Simulation summary

| compound | symmetry | system | functional | remark | maximum zone-center phonon frequency (no LO-TO splitting) [1/cm] | measured |
|---|---|---|---|---|---|---|
| β′-AgCd | - | at 6 GPa | DFT (PBE) | without LO-TO splitting | 157 | - |
| Sr2ZnN2 | #139 | - | DFT (PBEsol) | without LO-TO splitting | 661 | - |
| hcp Re | P63/mmc | -2.4% biaxial strain in the (0001) plane | DFT (r2SCAN) | without LO-TO splitting | 131 | - |
| Ti | #191 | - | DFT (LDA) | without LO-TO splitting | 225 | - |
| Nb3MoN4 | #187 | - | DFT (r2SCAN) | without LO-TO splitting | 663 | - |
| VReO6 | C2 | - | DFT (r2SCAN) | without LO-TO splitting | 1040 | - |
| PdAuSnSb | #156 | - | PET-OMAD-S (machine-learned potential) | without LO-TO splitting | 188 | - |
| CsCl-type RhAl | - | - | DFT (PBEsol) | without LO-TO splitting | 290 | - |
| CaPd2As2 | #139 | - | DFT (PBEsol) | without LO-TO splitting | 251 | - |
| CrB-type NbB | Cmcm | +1% uniaxial strain along [010] | SevenNet-0 (machine-learned potential) | without LO-TO splitting | 574 | - |
| TiMoC | #156 | - | DFT (PBEsol) | without LO-TO splitting | 674 | - |
| HoGaO3 | #185 | - | DFT (r2SCAN) | without LO-TO splitting | 725 | - |
| ZnGeN2 | #160 | - | PET-OMAD-S (machine-learned potential) | without LO-TO splitting | 764 | ZnGeN2 (Pna21): highest zone-centre phonon 785.9 cm⁻¹ (single crystal, polarized micro-Raman) |
| LiCa4B3N6 | #229 | - | DFT (r2SCAN) | without LO-TO splitting | 1762 | - |
| GaB2N2P | I-4m2 | - | MACE-MPA-0 (machine-learned potential) | without LO-TO splitting | 700 | - |
| 2H-SiC | - | +2.4% uniaxial strain along [0001] | DFT (PBEsol) | without LO-TO splitting | 790 | unstrained SiC (3C (zinc blende), F-43m): highest zone-centre phonon 797.5 cm⁻¹ (292 K, FTIR reflectance) |
| MoRuSi | F-43m | - | PET-OMAD-S (machine-learned potential) | without LO-TO splitting | 309 | - |
| K3LiAu2P2 | #12 | - | r²SCAN+rVV10 | without LO-TO splitting | 515 | - |
| TlCuZrSe3 | #63 | - | r²SCAN+rVV10 | without LO-TO splitting | 229 | - |
| GaAs | - | -1.2% uniaxial strain along [110] | DFT (PBEsol) | without LO-TO splitting | 271 | unstrained GaAs (F-43m): highest zone-centre phonon 269 cm⁻¹ (far-infrared ellipsometry) |
| Y2Ga5N7 | #166 | - | PET-MAD-S 1.6 (machine-learned potential) | without LO-TO splitting | 676 | - |
| Ba2CuO2Cl | R-3m | +0.5% uniaxial strain along [0001] | PET-MAD-S 1.6 (machine-learned potential) | without LO-TO splitting | 650 | - |
| O3-NaScO2 | - | - | DFT (r2SCAN) | without LO-TO splitting | 542 | - |
| SrBiO2Cl | #123 | - | r²SCAN+rVV10 | without LO-TO splitting | 522 | - |